Computed values

* PmMg$_{9}$Zn$_{6}$Bi$_{11}$ (No. 1): r²SCAN density ρ 6.31 g/cm^3, decomposition energy ΔE$_{d}$ (compound minus competing phases) 105 meV/atom, N(E$_{F}$) 0.02 per eV per atom
* TiVSi4 (F222): r²SCAN E$_{form}$ -0.48 eV per atom
* NaCaSb (P63/mmc): r2SCAN+rVV10 density ρ 3.67 g/cm^3, decomposition energy ΔE$_{d}$ (compound minus competing phases) 14 meV/atom, energy of cohesion 2.99 eV per atom
* K$_{3}$TiPt$_{2}$ (No. 164): GGA-PBEsol E$_{form}$ -0.20 eV per atom
* AgNCO (R3m): GGA-PBE atomic volume 16.1 Å³ per atom
* beryllium telluride (No. 216), +0.75% biaxial strain in the (001) plane: GGA-PBEsol E(ε) − E(0) 0.790 meV/atom, ⟨σ$_{∥}$⟩ (tension positive) 0.784 GPa
* laihunite (Fe$_{3}$Si$_{2}$O$_{8}$): r²SCAN maximum local moment m$_{max}$ 3.79 μB, saturation magnetic polarisation J$_{s}$ 0.00 T, energetic preference for ferromagnetism over the lowest-lying alternative ordering -83 meV per magnetic atom
* B2 RuAl (Pm-3m), at 12 GPa: GGA-PBEsol atomic volume 12.5 Å³ per atom; vs measured: RuAl (Pm-3m) at ambient pressure: volume 13.39 Å³/atom (diffraction)
* Mn7O12 (P-1): r2SCAN+U net magnetic moment μ 0.00 Bohr magnetons per atom
* hBN with C on B(-1,-1) B(0,0) B(1,0) B(1,1) N(-1,-1) N(0,0) N(1,0) and Be on B(0,-1) at (0, +1)% strain: ΔSCF with r2SCAN (spin-purified singlet) zero-phonon line 2.690 eV
* CsAuTe (No. 51): r2SCAN+rVV10 dn_avg/dP 110.47 10⁻³ per GPa, stress-optical constant C$_{max}$ 318.55 per TPa, largest longitudinal-mode acousto-optic figure of merit 2020.84 10⁻¹⁵ s³/kg, maximum Brillouin figure of merit n⁷p²/(ρv) 7357 10⁻⁹ m² s/kg
* Li$_{12}$Cu$_{5}$Cl$_{9}$ (No. 38), wavelength: 729, thickness: 10: r2SCAN, for the best-conducting or the mean polarisation energy ħω_pl of the lowest plasma resonance (highest-conductivity or mean polarisation) 2.30 eV
* IrPS (P213): r²SCAN density ρ 9.31 g/cm^3, decomposition energy ΔE$_{d}$ (compound minus competing phases) 14 meV/atom, energy of cohesion 5.36 eV per atom; vs measured: IrPS (pyrite type): density 9.4 g/cm³ (298 K, X-ray density)
* ThCr2Si2-type LaCo$_{2}$Si$_{2}$: GGA-PBEsol elastic stiffness constant C$_{33}$ 155.6 GPa, elastic stiffness constant C$_{44}$ 108.9 GPa, Poisson's ratio (Voigt–Reuss–Hill average) 0.250, longitudinal wave speed c$_{L}$ in a polycrystal 5.967 km/s, speed of sound (shear waves, polycrystal) 3.446 km/s, Debye temperature Θ$_{D}$ from the average sound velocity 456.2 K
* chromium(III) phosphide (11-20) surface (No. 194), 4.5 Å film: GGA-PBE (remark: doubtful) electron work function 4.45 eV
* Pt$_{4}$B (No. 161): r²SCAN reflectance at a wavelength of 58.4 nm from time-dependent density functional theory 20.8 %, reflectance at a wavelength of 30.4 nm from time-dependent density functional theory 3.05 %, TDDFT absorption depth at 58.4 nm 4.7 nm, TDDFT absorption depth at 30.4 nm 10.1 nm